Calculated properties

an estimate of Ce³⁺'s light (PBEsol ΔSCF and a learned potential's force constants, scaled to measurement) run on orthorhombic perovskite lanthanum yttrium oxide finished: estimated E_em (Ce³⁺, 5d→4f) = 3.44 eV
an estimate of Ce³⁺'s light (PBEsol ΔSCF and a learned potential's force constants, scaled to measurement) run on Gd4O4(BO3)Cl (P2_1/c) finished: estimated E_em (Ce³⁺, 5d→4f) = 2.97 eV
an estimate of Ce³⁺'s light (PBEsol ΔSCF and a learned potential's force constants, scaled to measurement) run on SrAlSiN3 (Cc) finished: estimated E_em (Ce³⁺, 5d→4f) = 2.52 eV
an estimate of Ce³⁺'s light (r2SCAN+U ΔSCF and a learned potential's force constants, scaled to measurement) run on BaInI3 (Pnma) finished: estimated E_em (Ce³⁺, 5d→4f) = 2.78 eV
an estimate of Ce³⁺'s light (PBEsol ΔSCF and a learned potential's force constants, scaled to measurement) run on LiGdO2 (Pnma) finished: estimated E_em (Ce³⁺, 5d→4f) = 2.62 eV